B3 MgSe, at 1.5 GPa
functional: LDA
coefficient of linear expansion at room temperature averaged over the three principal axes: 2.255 10⁻⁶/K
thermodynamic Grüneisen parameter γ_th at room temperature: 0.253
Cp (300 K): 45.50 J/(mol K)
298.15 K entropy: 65.10 J/(mol K)
lab value: MgSe (phase not stated) at ambient pressure: standard entropy 62.8 J/(mol K) (298 K); MgSe (rock salt, Fm-3m) at ambient pressure: heat capacity 47.98 J/(mol K) (298 K)

U3Pt3Sn4 (I-43d)
functional: r2SCAN
E_hull: 16 meV/atom
E_coh per atom: 5.32 eV per atom
density of states at the Fermi level: 0.97 per eV per atom
bare linear specific-heat coefficient γ_b: 22.9 mJ/(mol K²)
mass per unit volume: 12.51 g/cm3
DFT+SOC formation energy: -0.679 eV per atom

TaNb5 (No. 65)
functional: r2SCAN
E_hull: 3 meV/atom
E_coh per atom: 6.69 eV per atom
density of states at the Fermi level: 1.41 per eV per atom
bare linear specific-heat coefficient γ_b: 19.98 mJ/(mol K²)
mass per unit volume: 9.91 g/cm3
DFT+SOC formation energy: -0.001 eV per atom

LaGdNi4In2 (No. 25)
functional: r2SCAN
E_hull: 13 meV/atom
E_coh per atom: 4.35 eV per atom
density of states at the Fermi level: 0.48 per eV per atom
bare linear specific-heat coefficient γ_b: 9.12 mJ/(mol K²)
mass per unit volume: 8.49 g/cm3

Pd7Cu2 (C2/m)
functional: r2SCAN
E_hull: 6 meV/atom
E_coh per atom: 4.10 eV per atom
density of states at the Fermi level: 1.14 per eV per atom
bare linear specific-heat coefficient γ_b: 24.12 mJ/(mol K²)
mass per unit volume: 11.31 g/cm3

Bi-alloyed CoAl (Bi site fraction 3/10 on the Al sublattice)
functional: r2SCAN
remark: it fails the test of stability
relative formation volume: -17.57 %
heat of formation (ΔH_form): -0.0142 eV/atom
reaction energy for formation from competing phases: 0.3648 eV/atom

Zr2Ni21B6 (Fm-3m)
functional: r2SCAN
E_hull: 0.0 meV/atom
E_coh per atom: 5.41 eV per atom
density of states at the Fermi level: 0.66 per eV per atom
bare linear specific-heat coefficient γ_b: 45.2 mJ/(mol K²)
mass per unit volume: 8.50 g/cm3

Sr(NO3)2 (No. 205)
functional: r2SCAN
phonon contribution to the entropy (T = 50 K): 20.7 J/(mol K)
phonon contribution to the entropy (T = 100 K): 65.7 J/(mol K)
phonon contribution to the entropy (T = 200 K): 138.6 J/(mol K)
phonon contribution to the entropy (T = 298 K): 189.9 J/(mol K)
phonon contribution to the entropy (T = 600 K): 304.2 J/(mol K)
phonon contribution to the entropy (T = 1000 K): 405.0 J/(mol K)
lab value: standard entropy 194.6 J/(mol K) (298.15 K, evaluated compilation)

BaNbV2O8 (P-3m1)
functional: r2SCAN+U
E_hull: 64 meV/atom
density of states at the Fermi level: 0.15 per eV per atom
bare linear specific-heat coefficient γ_b: 4.3 mJ/(mol K²)
mass per unit volume: 3.93 g/cm3

BaCu6As2 (P4/mmm)
functional: r2SCAN
E_hull: 14 meV/atom
E_coh per atom: 3.79 eV per atom
density of states at the Fermi level: 0.33 per eV per atom
bare linear specific-heat coefficient γ_b: 6.93 mJ/(mol K²)
mass per unit volume: 7.29 g/cm3

ZnAs (Imm2)
functional: r2SCAN
E_hull: 88 meV/atom
E_coh per atom: 2.30 eV per atom
density of states at the Fermi level: 0.25 per eV per atom
bare linear specific-heat coefficient γ_b: 1.20 mJ/(mol K²)
mass per unit volume: 5.72 g/cm3

glassy Si0.78La0.22O0.81N0.72
functional: r2SCAN+rVV10
remark: a learned potential made the glass
phonon entropy S_ph (T = 300 K): 1.76 k_B per atom
zero-point vibrational energy (ZPVE): 96.9 meV/atom